{"compound": "Na3In3TcO8", "space_group": "R-3m", "method": "r²SCAN", "energy offset ΔE to the next same-spin valence band [eV]": 0.00}
{"compound": "AgTa2Te4", "space_group": "Pm", "method": "HSE06", "density [g/cm³]": 8.94, "E_compound − E_competing phases [meV per atom]": 18}
{"compound": "Gd4Zr3O12", "space_group": "P-1", "method": "PBEsol", "electronic dielectric constant": 4.85, "lattice contribution to the permittivity ε_latt": 15.9, "refractive index": 2.20, "birefringence magnitude": 0.054, "below-bandgap Fresnel reflectance": 0.141, "electronic polarizability volume [Å³ per formula unit]": 34.2}
{"compound": "Cd2SnHg3Te6", "space_group": "Cm", "system": "at 6 GPa", "method": "r²SCAN", "unit-cell edge length a [Å]": 13.96, "unit cell dimension b [Å]": 4.202, "lattice parameter c [Å]": 11.91, "density [g/cm³]": 9.011, "average nearest-neighbour interatomic distance [Å]": 2.942, "minimum distance from Sn to its nearest neighbors [Å]": 2.961}
{"compound": "Ca3InAs3", "space_group": "Pnma", "method": "r²SCAN+rVV10", "hole effective mass along b [m₀]": 0.41, "m_h* along c [m₀]": 0.46, "m_h* along a [m₀]": 0.80}
{"compound": "SrPTe3", "space_group": "P21/c", "method": "r²SCAN+rVV10", "computed V(∂E_g^dir/∂V) [eV]": 0.40, "inverse volume compressibility [GPa]": 29.5}
{"compound": "W5O11(PO4)2", "space_group": "P21", "method": "r²SCAN+U", "cell volume per atom [Å3/atom]": 13.8, "observed": "volume = 13.65 Å³/atom (diffraction)"}
{"compound": "NH4NaPO3F·H2O", "space_group": "Pc", "method": "r²SCAN and r²SCAN+rVV10", "remark": "signs depend on the cell's orientation", "ionic part of the EO coefficient r42 [pm/V]": -0.96, "ionic part of the EO coefficient r33 [pm/V]": 0.82, "ionic part of the EO coefficient r23 [pm/V]": -0.86, "ionic part of the EO coefficient r11 [pm/V]": -0.36, "ionic part of the EO coefficient r31 [pm/V]": -0.70, "ionic part of the EO coefficient r21 [pm/V]": 0.47}
{"compound": "GeSb2Te4", "system": "sheet", "method": "LDA", "remark": "doubtful", "EA [eV]": 5.08}
{"compound": "Hf5In2C3", "space_group": "R-3m", "method": "r²SCAN", "ρλ along the worst axis [×10⁻¹⁶ Ω m²]": 135}
{"compound": "lithium hydrazinium tetrafluoroberyllate (LiBeN2H5F4)", "space_group": "Pna21", "system": "S_F defect, site 4a at 0.2 0.89 0.8, in equilibrium with the phases into which the crystal would decompose", "method": "r²SCAN with HSE06 band edges", "midgap formation energy [eV]": 1.70}
{"compound": "Pnma LaRhO3(001) on Fd-3m Si(100), fit 2", "method": "r²SCAN+rVV10 with HSE06 band edges", "band offset VBM(LaRhO3) − VBM(Si) [eV]": -0.908, "band offset CBM(LaRhO3) − CBM(Si) [eV]": 0.122}
{"compound": "ordered NaSr0.5Ca0.5Sb", "space_group": "P-4m2", "system": "1 + 1 superlattice", "method": "PBEsol", "bulk modulus K [GPa]": 28}
{"compound": "Ba6RhAu2", "space_group": "Pnnm", "method": "r²SCAN", "ρλ along the worst axis [×10⁻¹⁶ Ω m²]": 65.5}
{"compound": "C16H14IN3S2", "space_group": "P1", "system": "at 6 GPa", "method": "r²SCAN+D3(BJ)-ATM", "electron band mass [m₀]": 2.14}
{"compound": "Bi2AlTe2BrCl4", "space_group": "C2/c", "method": "r²SCAN+SOC", "valence-band spin splitting [meV]": 0.00, "k-linear spin-splitting coefficient of the valence band [eV Å]": 0.00, "spin splitting Δ_CB [meV]": 0.00, "conduction-band spin-splitting constant α [eV Å]": 0.00}